{"formula": "C₉H₉ClN₂O₂", "sg": "P1̄", "xc": "SevenNet-0+D3(BJ) (machine-learned potential)", "atomic volume [A^3/atom]": 9.6, "experiment": "volume 10.20 Å³/atom (298 K, diffraction)"}
{"formula": "Ag", "sg": "Fm-3m", "case": "-1% uniaxial strain along [110]", "xc": "MEAM (force field)", "atomic volume [A^3/atom]": 16.8, "experiment": "unstrained Ag (Fm-3m): volume 16.87 Å³/atom (diffraction)"}
{"formula": "Al₂CuLiO₄", "sg": "R3̄m", "case": "superlattice with a 1 + 1 repeat", "xc": "MACE-MPA-0 (machine-learned potential)", "atomic volume [A^3/atom]": 10.1}
{"formula": "CdTi₂", "sg": "C2/m", "xc": "hybrid DFT (HSE06)", "atomic volume [A^3/atom]": 18.2, "experiment": "CdTi2 (I4/mmm): volume 18.36 Å³/atom (diffraction)"}
{"formula": "LaMnGe2", "sg": "Cmcm", "xc": "DFT (r2SCAN)", "atomic volume [A^3/atom]": 21.3}
{"formula": "ZrPTe", "sg": "Immm", "xc": "DFT (r2SCAN)", "atomic volume [A^3/atom]": 23.4}
{"formula": "CS₂", "sg": "Cmce", "case": "P = 2 GPa", "xc": "DFT (LDA)", "atomic volume [A^3/atom]": 19.1}
{"formula": "Bi0.5Sb1.5S3", "sg": "Pnma", "case": "random alloy", "xc": "r2SCAN+rVV10", "atomic volume [A^3/atom]": 24.9}
{"formula": "Te2O5", "sg": "P21", "xc": "DFT (r2SCAN)", "atomic volume [A^3/atom]": 14.2, "experiment": "volume 13.85 Å³/atom (diffraction)"}
{"formula": "RuCaSiSe₅", "sg": "Pc", "xc": "DFT (r2SCAN)", "atomic volume [A^3/atom]": 24.6}
{"formula": "BiGa₂SbSe₄Te₂", "sg": "Cm", "xc": "HSE06+D3(BJ)", "atomic volume [A^3/atom]": 25.4}
{"formula": "Mn₃Te₄", "sg": "Cmmm", "xc": "DFT (r2SCAN)", "atomic volume [A^3/atom]": 26.6}
{"formula": "Al₃P₂Sb", "sg": "I4̄m2", "xc": "PET-MAD-S 1.6+D3(BJ) (machine-learned potential)", "atomic volume [A^3/atom]": 22.9}
{"formula": "KCdSbBr6", "sg": "P312", "xc": "r2SCAN+rVV10", "atomic volume [A^3/atom]": 34.4}
{"formula": "NbNiSi", "sg": "P63mc", "xc": "DFT (LDA)", "atomic volume [A^3/atom]": 13.2}
{"formula": "MgTlKBr₄", "sg": "P2₁/m", "xc": "r2SCAN+rVV10", "atomic volume [A^3/atom]": 33.3}
{"formula": "AgNb₈", "sg": "I4/mmm", "case": "biaxial ε∥ = -1%, (001) plane", "xc": "PET-OMat-S (machine-learned potential)", "atomic volume [A^3/atom]": 18.1}
{"formula": "NaC₆O₂Br₄", "sg": "P2₁/c", "xc": "r2SCAN+rVV10", "atomic volume [A^3/atom]": 17.5, "experiment": "volume 17.77 Å³/atom (100 K, diffraction)"}
{"formula": "MgAl2Se4", "sg": "I-42m", "case": "+3% biaxial strain in the (001) plane", "xc": "r2SCAN+D3(BJ)", "atomic volume [A^3/atom]": 25.5}
{"formula": "In₂KRb₃Br₆", "sg": "C2/m", "xc": "r2SCAN+rVV10", "atomic volume [A^3/atom]": 37.7}
{"formula": "SnAuSr", "sg": "P6̄m2", "xc": "DFT-PBEsol", "atomic volume [A^3/atom]": 26.0, "experiment": "SnAuSr (Pnma): volume 25.91 Å³/atom (diffraction)"}
{"formula": "PbGe4O9", "sg": "C2", "xc": "PET-MAD-S 1.6 (machine-learned potential)", "atomic volume [A^3/atom]": 12.8, "experiment": "volume 12.59 Å³/atom (diffraction)"}
{"formula": "NiCuAl4", "sg": "C2/m", "xc": "DFT (r2SCAN)", "atomic volume [A^3/atom]": 13.6}
{"formula": "ZrAgRbCl₆", "sg": "P3̄1c", "xc": "r2SCAN+rVV10", "atomic volume [A^3/atom]": 30.8}
{"formula": "Ba2Ca2Zn2AsPBi2", "sg": "Cm", "case": "at 4.5 GPa", "xc": "hybrid DFT (HSE06)", "atomic volume [A^3/atom]": 27.0}
{"formula": "SnGeSi₄", "sg": "P3m1", "xc": "PET-OMAD-S (machine-learned potential)", "atomic volume [A^3/atom]": 22.6}
{"formula": "BaCaGe", "sg": "Pnma", "xc": "DFT (r2SCAN)", "atomic volume [A^3/atom]": 33.4}
{"formula": "La₄SbTe₇", "sg": "P4̄m2", "xc": "r2SCAN+rVV10", "atomic volume [A^3/atom]": 31.6}
{"formula": "Ba2ZnIn3", "sg": "Cm", "xc": "DFT-PBEsol", "atomic volume [A^3/atom]": 29.6}
{"formula": "Al₅PtCo₄", "sg": "P4/mmm", "case": "biaxial ε∥ = +0.8%, (001) plane", "xc": "DFT (r2SCAN)", "atomic volume [A^3/atom]": 12.0}
{"formula": "Sn₂Zr₂Hf", "sg": "P4/mbm", "xc": "DFT (r2SCAN)", "atomic volume [A^3/atom]": 22.6}
{"formula": "α-quartz BeF₂", "xc": "rev-vdW-DF2", "atomic volume [A^3/atom]": 11.1, "experiment": "volume 11.21 Å³/atom (100 K, diffraction)"}